[SOGGA] Fe-Ni compound Fe3Ni in Immm, No. 71, under 8 GPa pressure: magnetic moment = 1.99 μB/atom
[a dielectric-dependent hybrid + SOC] junction between β-Al0.5In0.25Ga1.25O3 and β-Al0.5Ga1.5O3, strained to β-Al0.5In0.25Ga1.25O3 (001) (remark: this method failed a lab check: barrier for holes): hole barrier from the first layer into the second = 0.011 eV
[r²SCAN] SrMgGe3 in Cmcm: shear modulus = 24.0 GPa, Young's modulus = 62.0 GPa, Poisson ratio = 0.29, density = 4.67 g/cm³, hydrostatic bulk modulus = 49.3 GPa, universal anisotropy index = 0.68
[r2SCAN shifted to the HSE06 gap] PbAg2SiF8 in P2/m, No. 10: refractive index at long wavelengths = 1.62, electronic permittivity = 2.63, refractive index at 589 nm = 1.64, birefringence at long wavelengths = 0.038, birefringence at 589 nm = 0.040, Abbe number = 46
[r2SCAN+rVV10] KSb2Se4 in P-1, No. 2: energy above hull = 0.0 meV/atom, cohesive energy = 3.05 eV/atom, density = 4.87 g/cm³, formation energy with spin-orbit coupling = -0.570 eV/atom
[r2SCAN+rVV10] Ge24Se32Te44 glass (remark: a learned potential made the glass; this method failed its lab check; its conductivities tend to be low): Allen-Feldman thermal conductivity (100 K) = 0.119 W/(m K), Allen-Feldman thermal conductivity (150 K) = 0.124 W/(m K), Allen-Feldman thermal conductivity (200 K) = 0.126 W/(m K), Allen-Feldman thermal conductivity (250 K) = 0.127 W/(m K), Allen-Feldman thermal conductivity (400 K) = 0.128 W/(m K), Allen-Feldman thermal conductivity (500 K) = 0.128 W/(m K)
[HSE] barium zinc sulfide (Ba2ZnS3) in Pnma, No. 62, (100) surface, outermost layer half a plane of Ba, subsurface S, from the bulk band edges: surface electron affinity = 2.05 eV
[HSE06+D3] chalcopyrite GaAgTe2: calculated least direct gap = 1.39 eV, calculated band gap with spin-orbit coupling = 1.17 eV, density = 6.15 g/cm³, energy above competing phases = -19 meV/atom [experimental value: band gap 1.32 eV, density 6.05 g/cm³ (chalcopyrite, X-ray)]
[r2SCAN+rVV10] Pm-3m RuAl (111)/R-3m YOF (0001) (remark: this method failed a lab check: work of separation): work of separation = 0.653 J/m²
[r2SCAN+rVV10] silver protactinium iodide (AgPaI6) in C2/m, No. 12: field gradient Vzz (Ag) = 6.08 ×10²¹ V/m², field gradient's asymmetry (Ag) = 0.02, field gradient Vzz (Pa) = 7.43 ×10²¹ V/m², field gradient's asymmetry (Pa) = 0.28
[r²SCAN] Ru-Pt-Ag compound RuPtAg in P4/nmm, No. 129: states at Fermi level with spin-orbit coupling = 0.65 per eV per atom
[r2SCAN+rVV10] Pb2TmPaS6 in R3: distance to the next valence band = 0.12 eV
[r²SCAN] NbHfSi2As2 in P4mm, No. 99: absorption of a small sphere in water (400 to 700 nm) = 7.4 μm²/μm³, absorption of a small sphere in water (700 to 1350 nm) = 5.3 μm²/μm³
[r²SCAN] rhombohedral Ca3SiO5: electron effective mass = 0.50 m_e
[r2SCAN+rVV10] Ta-Cr compound TaCr2 in P6_3/mmc, No. 194: bulk modulus = 265 GPa
[r²SCAN] zirconium iron nickel silicide (ZrFeNiSi2) in I-4m2, No. 119: permittivity at 633 nm (ε1) = 2.1, permittivity at 633 nm (ε2) = 16
[HSE] AgCuZnGeTe4 in I-4: calculated least direct gap = 0.37 eV
[r²SCAN] Nb4Fe2N in Fd-3m: states at the Fermi level = 0.63 per eV per atom
[r²SCAN] V-Cr-Ir compound V3CrIr6 in P2_1/m, No. 11: calculated band gap = 0.00 eV
[r2SCAN+D3(BJ)] ZnBeAt4 in C2, No. 5: density = 6.438 g/cm³, mean distance to the nearest neighbour = 2.568 Å, mean distance from Be to its 4 nearest neighbours = 2.541 Å, mean distance from Zn to its 4 nearest neighbours = 2.705 Å
[r2SCAN + SOC] AuNbP2O8 in C2/m, No. 12, n-type conduction: Seebeck coefficient at 900 K (doping 1e+18 per cm³) = -754 μV/K, Seebeck coefficient at 900 K (doping 1e+19 per cm³) = -565 μV/K, Seebeck coefficient at 900 K (doping 1e+20 per cm³) = -369 μV/K, Seebeck coefficient at 900 K (doping 1e+21 per cm³) = -193 μV/K
[perturbation theory (r2SCAN)] MgSb2O4 in P4_2/mbc, No. 135, temperature: 900, bands: hse06, carriers: electrons, doping: 19: electronic permittivity, as AMSET was given it = 4.2
[r²SCAN] MoCrRuPt in Pmmm: sizes of spin moments (with spin-orbit coupling, Mo) = 0.64 μB, sizes of spin moments (with spin-orbit coupling, Cr) = 2.46 μB, sizes of spin moments (with spin-orbit coupling, Ru) = 0.17 μB, net spin moment (with spin-orbit coupling) = 1.65 μB per formula unit
[r2SCAN + SOC] ErHCl in R-3m, No. 166 (remark: The undoped crystal's own electrons and holes change the coefficient by 10 μV/K or more up to 10²⁰ per cm³ at 300 K, up to 10²⁰ at 600 K and up to 10²¹ at 900 K, and the second set's often at heavier doping and lower temperature too. Those values, of which some even have their sign reversed, hang on the overlap, and on giving electrons and holes the same relaxation time. r2SCAN can close a real gap. In the DFT code and without spin-orbit coupling, HSE06 gives these bands no gap): undoped conductivity over relaxation time (300 K) = 50 ×10¹⁸ per Ω m s, undoped conductivity over relaxation time (600 K) = 51 ×10¹⁸ per Ω m s, undoped conductivity over relaxation time (900 K) = 53 ×10¹⁸ per Ω m s
[r2SCAN+rVV10] C4H5BK2O7 in P2_12_12_1, No. 19: electron density of states mass = 35 m_e, effective density of conduction states at 300 K = 5.1e+21 per cm³, distance to the next conduction band = 0.00 eV, hole mass = 21 m_e, hole density of states mass = 12 m_e, effective density of valence states at 300 K = 1e+21 per cm³
[r2SCAN+rVV10] Y6SbTe5 in C2/m: absorption of a small sphere in water (400 to 700 nm) = 17 μm²/μm³, absorption of a small sphere in water (700 to 1350 nm) = 25 μm²/μm³
[r2SCAN+rVV10] Rb3NaTl2Cl6 in C2/m: electron mass (at 5° from a) = 0.57 m_e, electron mass (along b) = 0.58 m_e, electron mass (at 5° from the normal to the ab plane) = 0.94 m_e
[HSE] C2H6ClN5O4 in P-1, No. 2: calculated least direct gap = 5.76 eV, calculated band gap with spin-orbit coupling = 5.69 eV
[HSE] AlInAg2S2Se2 in P1, No. 1: lowest optical phonon at the zone centre (negative if imaginary) = 34.95 cm⁻¹
[r²SCAN] rhodium lead sulfide (Rh3Pb2S2) in R-3m, No. 166: wavelength (dip in reflectance) = 540 nm, reflectance (dip in reflectance) = 43 %
[r²SCAN] CsAlSnF6 in Cm: energy above hull = 28 meV/atom, cohesive energy = 4.63 eV/atom, density = 4.11 g/cm³, formation energy with spin-orbit coupling = -3.205 eV/atom
[PET-OMat-S (machine-learned potential)] Lu2O2Te in P-3m1, -0.5% biaxial strain in the (10-10) plane: lowest optical phonon at the zone centre (negative if imaginary) = 97.76 cm⁻¹